Table 1. First ionization energy of some elements
Element	IE (eV)
chlorine	12.97
radium	5.28
cerium	5.54
antimony	8.61